Experimental results

composition & method & unit-cell volume \\
\hline
C4H12N2Br (P21/c, Z = 4, 100 K, diffraction) & experiment & 696.4 Å³, or 9.16 Å³ per atom \\
NaNbF6 (cubic, NaSbF6 type, Fm-3m, Z = 4, X-ray diffraction) & experiment & 567.7 Å³, or 17.74 Å³ per atom \\
Ar (hcp, P63/mmc, 2 atoms per cell, 4 K, metastable) & experiment & 75.25 Å³, or 37.63 Å³ per atom \\
Ba2YReO6 (Fm-3m, 40 atoms per cell, 295 K, powder X-ray diffraction) & experiment & 592.4 Å³, or 14.81 Å³ per atom \\
YPt2 (MgCu2 type (C15), Fd-3m, Z = 8) & experiment & 437.9 Å³, or 18.24 Å³ per atom \\
Ni2Ge (NiAs type, P63/mmc, Z = 2) & experiment & 68.1 Å³, or 11.35 Å³ per atom \\
ZnH5C4N4O2 (C2/c, 128 atoms per cell, 293 K, diffraction) & experiment & 1598 Å³, or 12.49 Å³ per atom \\
LuRh (Pm-3m, 2 atoms per cell, diffraction) & experiment & 37.06 Å³, or 18.53 Å³ per atom \\